Computed values

zinc-blende indium monophosphide, at 8 GPa by PBEsol+D3(BJ) → electron effective mass m* 0.10 m₀ [observed: InP (F-43m) at ambient pressure: electron mass = 0.077 m_e (conductivity)]
L21 SnPd₂Yb by r²SCAN (remark: the magnetic order is undecided) → magnetization M 0.10 μB per atom
CeRhGe (cerium rhodium germanide) in #62 by r²SCAN → cell volume per atom 19.5 Å3/atom [observed: volume = 19.69 Å³/atom (diffraction)]
TlCdF₃ (thallium cadmium trifluoride) in #160 by r²SCAN → calculated density 7.21 g cm⁻³, energy above the convex hull of competing phases 5 meV/atom, E_coh 3.41 eV atom⁻¹ [observed: TlCdF3 (perovskite (cubic), Pm-3m): density = 7.309 g/cm³ (298 K, X-ray)]
NiPo₂Cl in #166 by r²SCAN, from the Fermi surface → average plasma frequency 3.65 eV
Nb2CS MAX phase in P63/mmc by r²SCAN → calculated density 6.91 g cm⁻³, energy above the convex hull of competing phases 16 meV/atom, E_coh 6.80 eV atom⁻¹, density of states at the Fermi level 0.44 per eV per atom
SrNiTi₂O₆ (strontium nickel titanium oxide) in #146 by r²SCAN+U → largest site-resolved magnetic moment 1.71 Bohr magnetons, saturation magnetization 0.00 T, energy of the lowest non-ferromagnetic order relative to the ferromagnetic state -2.5 meV per magnetic atom
Heusler InAu₂Hf by GGA-PBEsol → isotropic Poisson ratio (VRH) 0.404
TlRu₂O₈P in #5 by r²SCAN → cell volume per atom 13.4 Å3/atom
half-Heusler MgLiP by GGA-PBEsol → calculated density 1.944 g cm⁻³, avg. NN distance rNN 2.584 Å, unit cell dimension a 5.968 Å, mean Mg-site bond distance (CN = 4) 2.584 Å [observed: a = 6.021 Å (experimental value quoted from Pearson's Handbook)]
rutile-type rhodium(IV) oxide, -4.5% biaxial strain in the (110) plane by PBEsol+SOC → DOS within ~0.2 eV of EF 0.535 states/eV per atom
α-elemental tin, at 4 GPa by GGA-PBEsol → DOS within ~0.2 eV of EF 0.039 states/eV per atom, GH 22.13 GPa, aggregate Young's modulus Y (VRH) 59.18 GPa, elastic tensor component C11 80.89 GPa, elastic tensor component C12 50.36 GPa, elastic tensor component C44 28.39 GPa [observed: Sn (Fd-3m) at ambient pressure: C11 = 69 GPa (semiconducting form); Sn (I41/amd) at ambient pressure: Young's modulus = 49.9 GPa (cast); Sn (diamond, Fd-3m) at ambient pressure: C12 = 29 GPa; Sn (gray tin (α), Fd-3m) at ambient pressure: C44 = 36 GPa (single crystal); Sn (tetragonal, I41/amd) at ambient pressure: shear modulus = 20.4 GPa (polycrystal)]